{"formula": "CeFN", "sg": "P4/nmm", "xc": "r2SCAN", "energy separation ΔE to the next valence band [eV]": 0.81}
{"formula": "LaNi3PtB", "sg": "P6/mmm", "xc": "r2SCAN", "E_form [eV per atom]": -0.56}
{"formula": "Zn-Co-Ga compound ZnCo2Ga", "sg": "Fm-3m", "xc": "HISS", "lowest ω_opt(Γ) (< 0 if imaginary) [cm⁻¹]": 231.3}
{"formula": "Zr5N6 (zirconium nitride)", "sg": "C2/m", "case": "hydrogen interstitial defect", "xc": "r2SCAN", "binding energy E_b of one inserted H atom [eV]": -0.33, "ΔV_rel(H_i) [Å³]": 1.2, "change in total magnetic moment of the cell on adding one H atom [Bohr magnetons]": 0.00}
{"formula": "La-Y-Pd-Ga compound LaYPd2Ga2", "sg": "P-3m1", "xc": "r2SCAN", "imaginary part of the interband dielectric function at 3 eV": 8.9, "imaginary part of the interband dielectric function at 5 eV": 6.5}
{"formula": "AgBiO8S2", "sg": "R-3", "xc": "r2SCAN + spin-orbit coupling", "energy separation of the spin-split valence bands [meV]": 0.00, "coefficient α of the SOC-induced valence-band spin splitting [eV Å]": 0.00, "conduction-band spin splitting Δ_c [meV]": 0.00, "k-linear conduction-band spin-splitting coefficient [eV Å]": 0.00}
{"formula": "α-dilithium oxide", "lab value": "band gap 8.0 eV", "xc": "r2SCANh", "computed energy band gap [eV]": 6.61}
{"formula": "Zr3Ir7Si4", "sg": "C2/m", "xc": "r2SCAN", "modulus of elasticity in shear [GPa]": 120, "Young's modulus E [GPa]": 310, "Poisson's ratio σ": 0.29, "calculated density [g/cm³]": 13.4, "bulk modulus (K) [GPa]": 249, "A^U": 0.17}
{"formula": "Y-Co-Zn compound Y4CoZn3", "sg": "P4/mmm", "xc": "r2SCAN", "modulus of elasticity in shear [GPa]": 38.2, "Young's modulus E [GPa]": 96.3, "Poisson's ratio σ": 0.26, "calculated density [g/cm³]": 5.79, "bulk modulus (K) [GPa]": 67.1, "A^U": 0.35}
{"formula": "MgHgS2 (magnesium mercury sulfide)", "sg": "P3m1", "xc": "r2SCAN + spin-orbit coupling", "energy separation of the spin-split valence bands [meV]": 4, "coefficient α of the SOC-induced valence-band spin splitting [eV Å]": 0.25, "conduction-band spin splitting Δ_c [meV]": 0.00, "k-linear conduction-band spin-splitting coefficient [eV Å]": 0.11}
{"formula": "Zr-Co-Cu compound Zr3Co7Cu2", "sg": "R-3m", "xc": "r2SCAN", "ρλ product along the least favorable axis [×10⁻¹⁶ Ω m²]": 23.7, "transport spin polarization [%]": 18}
{"formula": "Ga2V3O8 (gallium vanadium oxide)", "sg": "C2/c", "xc": "r2SCAN+U", "E_form [eV per atom]": -2.36}